First-principles data

compound	space group	system	experimental value	method	result
SrIrSi	P213	-	-	PBEsol, harmonic	ω_upper/ω_lower for the first phonon band gap (PBEsol, 1 if none) 1.19; zero-point vibrational energy calculated with PBEsol 30.7 meV per atom; vibrational contribution to the entropy at T = 298 K from DFT-PBEsol 116.4 J/(mol K)
Sc₂Ni₂Sn	P4/mbm, No. 127	-	-	PBEsol, quasi-harmonic to first order, at constant pressure, with the electrons' part, if any	constant-pressure heat capacity at 300 K calculated with PBEsol 123.5 J/(mol K)
HfSnSe₄	I-4, No. 82	-	-	DFT (PBEsol)	softest optical mode frequency at q = 0 (negative if unstable) 39.92 cm^-1; linear CTE α_avg (300 K) 17.53 10⁻⁶/K; Gruneisen gamma at 300 K 0.490; Cp (300 K) 144.48 J/(mol K); absolute entropy at 298.15 K 271.56 J/(mol K)
La2BeO4	P21/c	-	-	a learned potential, harmonic, on a structure that the potential relaxed and DFT didn't	first phononic band gap edge ratio from a machine-learned interatomic potential (upper/lower, 1 when there is no gap) 1.09; EZP (ML potential) 67.4 meV per atom; harmonic lattice entropy at 298 K from ML force field phonons 142.8 J/(mol K)
NaLiF2	Fd-3m	-	-	r2SCAN, quasi-harmonic to first order, at constant pressure, with the electrons' part, if any	r2SCAN isobaric heat capacity at 300 K 93.2 J/(mol K)
AlB2-type TaB2	P6/mmm	-	linear thermal expansion coefficient = 8.2 10⁻⁶/K, linear thermal expansion coefficient = 5.85 10⁻⁶/K (polycrystal, in the basal plane, 298 to 1023 K, high-temperature X-ray diffraction), linear thermal expansion coefficient = 7.14 10⁻⁶/K (polycrystal, along c, 298 to 1023 K, high-temperature X-ray diffraction), heat capacity = 48.12 J/(mol K) (AlB2 type)	DFT (PBEsol)	softest optical mode frequency at q = 0 (negative if unstable) 414.0 cm^-1; linear CTE α_avg (300 K) 6.188 10⁻⁶/K; α⊥c(300 K) 3.337 10⁻⁶/K; CTE ∥ c at 300 K 11.89 10⁻⁶/K; Gruneisen gamma at 300 K 1.937; Cp (300 K) 50.52 J/(mol K)
ScCoH₆	C2/c, No. 15	-	-	PBEsol, harmonic	ω_upper/ω_lower for the first phonon band gap (PBEsol, 1 if none) 1.11; zero-point vibrational energy calculated with PBEsol 164.5 meV per atom; vibrational contribution to the entropy at T = 298 K from DFT-PBEsol 84.0 J/(mol K); isochoric heat capacity at T = 298 K from harmonic lattice dynamics (DFT-PBEsol) 87.2 J/(mol K)
Ir3Rh	Pm-3m	-	Ir0.75Rh0.25 (alloy, Fm-3m): linear thermal expansion coefficient = 7.63 10⁻⁶/K (295 to 403 K, push-rod dilatometry)	DFT (PBEsol)	linear CTE α_avg (300 K) 6.419 10⁻⁶/K; Gruneisen gamma at 300 K 2.434; Cp (300 K) 99.20 J/(mol K); absolute entropy at 298.15 K 135.76 J/(mol K)
KTlO₂	R-3m, No. 166	-	-	DFT (PBEsol)	absolute entropy at 298.15 K 114.04 J/(mol K)
half-Heusler ZrNiBi	-	-	-	PBEsol, quasi-harmonic to first order, at constant pressure	constant-pressure heat capacity at 300 K calculated with PBEsol 75.3 J/(mol K)
PrAgAs₂	Pnma, No. 62	-	-	PBEsol, quasi-harmonic to first order, at constant pressure, with the electrons' part, if any	constant-pressure heat capacity at 300 K calculated with PBEsol 98.8 J/(mol K)
PbSnSeTe	R3m	-	-	DFT (PBEsol)	softest optical mode frequency at q = 0 (negative if unstable) 41.76 cm^-1; linear CTE α_avg (300 K) 19.08 10⁻⁶/K; Gruneisen gamma at 300 K 2.079; Cp (300 K) 101.88 J/(mol K); absolute entropy at 298.15 K 201.96 J/(mol K)
Si₂As₂O	Cmc2₁, No. 36	-	-	PET-OMAD-S (machine-learned potential)	softest optical mode frequency at q = 0 (negative if unstable) 72.74 cm^-1; linear CTE α_avg (300 K) 2.863 10⁻⁶/K; Gruneisen gamma at 300 K 0.130; Cp (300 K) 101.85 J/(mol K); absolute entropy at 298.15 K 122.75 J/(mol K)
half-Heusler MgAgSb	-	-	linear thermal expansion coefficient = 21 10⁻⁶/K (300 to 693 K, high-temperature powder X-ray diffraction)	DFT (PBEsol)	linear CTE α_avg (300 K) 16.18 10⁻⁶/K; Gruneisen gamma at 300 K 1.844; Cp (300 K) 74.31 J/(mol K); absolute entropy at 298.15 K 118.14 J/(mol K)
TlSe-type TlInTe₂	-	element: Tl	-	PBEsol, harmonic	ω_upper/ω_lower for the first phonon band gap (PBEsol, 1 if none) 1.18; zero-point vibrational energy calculated with PBEsol 14.9 meV per atom; vibrational contribution to the entropy at T = 298 K from DFT-PBEsol 215.2 J/(mol K); isochoric heat capacity at T = 298 K from harmonic lattice dynamics (DFT-PBEsol) 98.0 J/(mol K); average Tl vibrational frequency (PBEsol) 37 cm^-1; single-axis r.m.s. vibration amplitude of thallium at 298 K calculated with the PBEsol functional 0.196 angstrom
RbO₃I	R3m, No. 160	-	-	DFT (PBEsol)	absolute entropy at 298.15 K 158.65 J/(mol K)
WPdP8	P-31c	-	-	PBEsol, harmonic	ω_upper/ω_lower for the first phonon band gap (PBEsol, 1 if none) 1; zero-point vibrational energy calculated with PBEsol 53.0 meV per atom; vibrational contribution to the entropy at T = 298 K from DFT-PBEsol 213 J/(mol K)
CrCuB	Cmcm, No. 63	-	-	r2SCAN, harmonic, at constant volume	constant-volume heat capacity at 298 K (r2SCAN, harmonic approximation) 57.6 J/(mol K)
LaNi2P2	I4/mmm	-	-	PET-OMAD-S (machine-learned potential)	softest optical mode frequency at q = 0 (negative if unstable) 78.21 cm^-1; linear CTE α_avg (300 K) 17.78 10⁻⁶/K; Gruneisen gamma at 300 K 2.356; Cp (300 K) 119.35 J/(mol K); absolute entropy at 298.15 K 155.80 J/(mol K)
CaMgOsH₆	F-43m, No. 216	element: H	-	a learned potential, harmonic, on a structure that the potential relaxed and DFT didn't	first phononic band gap edge ratio from a machine-learned interatomic potential (upper/lower, 1 when there is no gap) 1.03; EZP (ML potential) 151.1 meV per atom; harmonic lattice entropy at 298 K from ML force field phonons 116.1 J/(mol K); H phonon band center (MLIP) 1128 cm^-1; MLIP-predicted per-axis RMS thermal displacement of H atoms at 298 K 0.163 angstrom
Rb₃AgPdO₄	Cmcm, No. 63	-	-	a learned potential, harmonic, on a structure that the potential relaxed and DFT didn't	first phononic band gap edge ratio from a machine-learned interatomic potential (upper/lower, 1 when there is no gap) 1.06; EZP (ML potential) 46.9 meV per atom; harmonic lattice entropy at 298 K from ML force field phonons 270.0 J/(mol K)
In₃AlP₄	P3m1, No. 156	-	-	DFT (PBEsol)	softest optical mode frequency at q = 0 (negative if unstable) 43.83 cm^-1; linear CTE α_avg (300 K) 3.790 10⁻⁶/K; α⊥c(300 K) 3.806 10⁻⁶/K; CTE ∥ c at 300 K 3.757 10⁻⁶/K; Gruneisen gamma at 300 K 0.525; Cp (300 K) 177.92 J/(mol K)
Nd(OH)3·2H2O	Pnma	-	-	a learned potential, harmonic, on a structure that the potential relaxed and DFT didn't	first phononic band gap edge ratio from a machine-learned interatomic potential (upper/lower, 1 when there is no gap) 1.05; EZP (ML potential) 195.9 meV per atom; harmonic lattice entropy at 298 K from ML force field phonons 164 J/(mol K)
K7NaSe3	P63mc	element: K	-	r2SCAN+rVV10, harmonic, at constant volume	constant-volume heat capacity at 298 K (r2SCAN, harmonic approximation) 268 J/(mol K)
TiVH₃	P4/nmm, No. 129	element: H	-	PET-MAD, harmonic (on a structure that the potential relaxed and DFT didn't)	first phononic band gap edge ratio from a machine-learned interatomic potential (upper/lower, 1 when there is no gap) 3.24; EZP (ML potential) 158.5 meV per atom; harmonic lattice entropy at 298 K from ML force field phonons 52.0 J/(mol K); MLIP harmonic CV(298 K) 51.5 J/(mol K); H phonon band center (MLIP) 1263 cm^-1; MLIP-predicted per-axis RMS thermal displacement of H atoms at 298 K 0.126 angstrom
HgInSbTe	Pmm2	-	-	PBEsol, quasi-harmonic to first order, at constant pressure, with the electrons' part, if any	constant-pressure heat capacity at 300 K calculated with PBEsol 98.0 J/(mol K)
DyRhBi	F-43m, No. 216	-	-	a learned potential, quasi-harmonic to first order, at constant pressure, on a structure that the potential relaxed and DFT didn't	constant-pressure heat capacity at 300 K from a machine-learning potential 74.7 J/(mol K)
rutile SnO2	P42/mnm	started as rutile	linear thermal expansion coefficient = 4.1 10⁻⁶/K, linear thermal expansion coefficient = 4 10⁻⁶/K (in the basal plane, 295 K), linear thermal expansion coefficient = 3.7 10⁻⁶/K (along c, 295 K), Grüneisen parameter = 0.88, heat capacity = 52.59 J/(mol K) (298.15 K, evaluated compilation)	DFT (PBEsol)	softest optical mode frequency at q = 0 (negative if unstable) 103.0 cm^-1; linear CTE α_avg (300 K) 3.447 10⁻⁶/K; α⊥c(300 K) 3.158 10⁻⁶/K; CTE ∥ c at 300 K 4.024 10⁻⁶/K; Gruneisen gamma at 300 K 0.753; Cp (300 K) 56.61 J/(mol K)
TaW	Pm-3m, No. 221	-	-	PBEsol, quasi-harmonic to first order, at constant pressure	constant-pressure heat capacity at 300 K calculated with PBEsol 49.0 J/(mol K)
3C-SiC	-	-	linear thermal expansion coefficient = 4.3 10⁻⁶/K (β, ceramic), heat capacity = 27.6 J/(mol K) (β, 298 K, whisker), standard entropy = 17 J/(mol K) (298.15 K, evaluated compilation); SiC (phase not stated): Grüneisen parameter = 0.76 (high-temperature value, thermal expansion)	DFT (PBEsol)	linear CTE α_avg (300 K) 2.344 10⁻⁶/K; Gruneisen gamma at 300 K 0.712; Cp (300 K) 27.30 J/(mol K); absolute entropy at 298.15 K 17.022 J/(mol K)
NbSb2	C2/m	-	-	PET-OMAD-S (machine-learned potential)	softest optical mode frequency at q = 0 (negative if unstable) 97.19 cm^-1; linear CTE α_avg (300 K) 7.810 10⁻⁶/K; Gruneisen gamma at 300 K 1.308; Cp (300 K) 72.00 J/(mol K); absolute entropy at 298.15 K 105.12 J/(mol K)
ZrNb2B6	R-3m	-	-	PET-OMAD-S (machine-learned potential)	linear CTE α_avg (300 K) 6.529 10⁻⁶/K; Gruneisen gamma at 300 K 1.691; Cp (300 K) 149.04 J/(mol K); absolute entropy at 298.15 K 116.55 J/(mol K)